DFT-PBEsol gives Fe₅Ir in Cmmm a resistivity at room temperature with current parallel to a of 11 μΩ-cm, a b-axis resistivity at room temperature of 12 μΩ-cm and an electrical resistivity along the c axis at room temperature of 12 μΩ-cm. DFT-r2SCAN predicts that LaMg₂Cu₉ in P6₃/mmc has a resistivity at room temperature with current parallel to a of 31 μΩ-cm and an electrical resistivity along the c axis at room temperature of 16 μΩ-cm. DFT-r2SCAN predicts that Zr4CuP in P4/mcc has a resistivity at room temperature with current parallel to a of 87 μΩ-cm and an electrical resistivity along the c axis at room temperature of 43 μΩ-cm. DFT-r2SCAN gives Lu3NiGa5 in P-62m a resistivity at room temperature with current parallel to a of 29 μΩ-cm and an electrical resistivity along the c axis at room temperature of 25 μΩ-cm. DFT-r2SCAN gives LuCoC2 in Amm2 a resistivity at room temperature with current parallel to a of 27 μΩ-cm, a b-axis resistivity at room temperature of 77 μΩ-cm and an electrical resistivity along the c axis at room temperature of 51 μΩ-cm. DFT-r2SCAN gives NdCuAl₃ in I4mm a resistivity at room temperature with current parallel to a of 10 μΩ-cm and an electrical resistivity along the c axis at room temperature of 17 μΩ-cm. When Mo2Ga2C (P63/mmc) is measured, the resistivity is 52.5 μΩ cm (polycrystal, 295 K). DFT-r2SCAN predicts that Mo₂Ga₂C in P6₃/mmc has a resistivity at room temperature with current parallel to a of 19 μΩ-cm and an electrical resistivity along the c axis at room temperature of 180 μΩ-cm. DFT-r2SCAN predicts that Ta5Al3C in P63/mcm has a resistivity at room temperature with current parallel to a of 68 μΩ-cm and an electrical resistivity along the c axis at room temperature of 28 μΩ-cm. DFT-r2SCAN predicts that Y₃Mg₃PdCu₂ in P6̄2m has a resistivity at room temperature with current parallel to a of 66 μΩ-cm and an electrical resistivity along the c axis at room temperature of 33 μΩ-cm. Measurements on CrTe (P63/mmc) find a resistivity of 500 μΩ cm (B8_1 (NiAs type), 298 K). DFT-PBEsol predicts that NiAs-type CrTe in P63/mmc has a resistivity at room temperature with current parallel to a of 45 μΩ-cm and an electrical resistivity along the c axis at room temperature of 22 μΩ-cm. DFT-r2SCAN gives SmPdIn in P-62m a resistivity at room temperature with current parallel to a of 100 μΩ-cm and an electrical resistivity along the c axis at room temperature of 42 μΩ-cm. DFT-r2SCAN gives Y₃PdZn₃Si₂ in P6̄2m a resistivity at room temperature with current parallel to a of 75 μΩ-cm and an electrical resistivity along the c axis at room temperature of 54 μΩ-cm. DFT-r2SCAN gives HfPtAl in P-62m a resistivity at room temperature with current parallel to a of 110 μΩ-cm and an electrical resistivity along the c axis at room temperature of 33 μΩ-cm. PBEsol + spin-orbit coupling predicts that Hf₄GaGe in I422 has a resistivity at room temperature with current parallel to a of 44 μΩ-cm and an electrical resistivity along the c axis at room temperature of 22 μΩ-cm. DFT-r2SCAN predicts that LaGe5 in Immm has a resistivity at room temperature with current parallel to a of 32 μΩ-cm, a b-axis resistivity at room temperature of 59 μΩ-cm and an electrical resistivity along the c axis at room temperature of 30 μΩ-cm. DFT-r2SCAN gives Sm2Pd2Pb in P4/mbm a resistivity at room temperature with current parallel to a of 40 μΩ-cm and an electrical resistivity along the c axis at room temperature of 24 μΩ-cm.